{"formula": "KCdSb", "sg": "#129", "xc": "PET-OMAD-S (machine-learned potential)", "bulk modulus B_0 [GPa]": 23}
{"formula": "Bi2ZnO6", "sg": "#136", "xc": "r2SCAN meta-GGA", "bulk modulus B_0 [GPa]": 148}
{"formula": "ZrZn", "sg": "#221", "xc": "DFT (PBEsol)", "bulk modulus B_0 [GPa]": 119}
{"formula": "zircon-type scandium phosphate", "sg": "#141", "xc": "PET-OMAD-S (machine-learned potential)", "bulk modulus B_0 [GPa]": 158}
{"formula": "CsRb3Cl4", "sg": "#221", "xc": "DFT (PBEsol)", "bulk modulus B_0 [GPa]": 16}
{"formula": "ScMgB", "sg": "P63/mmc", "xc": "r2SCAN meta-GGA", "bulk modulus B_0 [GPa]": 76}
{"formula": "MgZr3", "sg": "#221", "xc": "r2SCAN meta-GGA", "bulk modulus B_0 [GPa]": 80}
{"formula": "Y3PbC", "sg": "#221", "xc": "PET-OMAD-S (machine-learned potential)", "bulk modulus B_0 [GPa]": 79}
{"formula": "Ba3MgS4", "sg": "#221", "xc": "DFT (PBE)", "bulk modulus B_0 [GPa]": 45}
{"formula": "SiN2", "sg": "#205", "xc": "DFT (PBE)", "bulk modulus B_0 [GPa]": 321, "measured": "bulk modulus 354 GPa"}
{"formula": "GaAl2PSb2", "sg": "P3m1", "xc": "DFT (PBEsol)", "bulk modulus B_0 [GPa]": 61}
{"formula": "PaBO4", "sg": "#141", "xc": "r2SCAN meta-GGA", "bulk modulus B_0 [GPa]": 219}
{"formula": "Cu2AgSn", "sg": "#187", "xc": "PET-OMat-S (machine-learned potential)", "bulk modulus B_0 [GPa]": 81}
{"formula": "AlPb3", "sg": "Pm-3m", "xc": "EAM (force field)", "bulk modulus B_0 [GPa]": 54}
{"formula": "TlCuHfSe3", "sg": "#63", "xc": "r2SCAN+rVV10", "bulk modulus B_0 [GPa]": 46}
{"formula": "NaPb2IO6", "sg": "#14", "xc": "r2SCAN meta-GGA", "bulk modulus B_0 [GPa]": 65}
{"formula": "HfWVC2", "sg": "#160", "xc": "r2SCAN meta-GGA", "bulk modulus B_0 [GPa]": 250}
{"formula": "YRu2Ge2", "sg": "#139", "xc": "DFT (PBEsol)", "bulk modulus B_0 [GPa]": 149}
{"formula": "WAlN2", "sg": "P3m1", "xc": "PET-OMAD-S (machine-learned potential)", "bulk modulus B_0 [GPa]": 252}
{"formula": "delafossite AgInO2", "sg": "R-3m", "case": "+1% biaxial strain in the (0001) plane", "xc": "DFT (PBEsol)", "bulk modulus B_0 [GPa]": 119}
{"formula": "GdAgSn2", "sg": "#123", "xc": "r2SCAN meta-GGA", "bulk modulus B_0 [GPa]": 69}
{"formula": "GdMgZn", "sg": "#189", "xc": "DFT (PBE)", "bulk modulus B_0 [GPa]": 50}
{"formula": "hexagonal tantalum diboride", "xc": "DFT (PBEsol)", "bulk modulus B_0 [GPa]": 319, "measured": "bulk modulus 336.3 GPa (AlB2-type hexagonal, powder, equation of state from high-pressure X-ray diffraction)"}
{"formula": "CsCl-type YCu", "xc": "r2SCAN meta-GGA", "bulk modulus B_0 [GPa]": 75, "measured": "bulk modulus 70.5 GPa (single crystal, from single-crystal elastic constants)"}
{"formula": "B20 PtAl", "sg": "#198", "xc": "DFT (PBEsol)", "bulk modulus B_0 [GPa]": 204}
{"formula": "Sc6InSnC2", "sg": "Fm-3m", "xc": "DFT (PBEsol)", "bulk modulus B_0 [GPa]": 108}
{"formula": "Ge3C", "sg": "#115", "xc": "PET-OMAD-S (machine-learned potential)", "bulk modulus B_0 [GPa]": 103}
{"formula": "antifluorite sodium selenide", "xc": "DFT (PBEsol)", "bulk modulus B_0 [GPa]": 25}
{"formula": "B1 strontium oxide", "case": "at 6 GPa", "xc": "PET-OMAD-S (machine-learned potential)", "bulk modulus B_0 [GPa]": 122, "measured": "SrO (Fm-3m) at ambient pressure: bulk modulus 91.2 GPa"}
{"formula": "SrCaCr2O4", "sg": "#123", "xc": "r2SCAN+rVV10", "bulk modulus B_0 [GPa]": 131}
{"formula": "K", "sg": "Fm-3m", "xc": "r2SCAN meta-GGA", "bulk modulus B_0 [GPa]": 3, "measured": "K (bcc, Im-3m): bulk modulus 3.1 GPa (298 K)"}
{"formula": "InB2N3", "sg": "#156", "xc": "DFT (PBEsol)", "bulk modulus B_0 [GPa]": 230}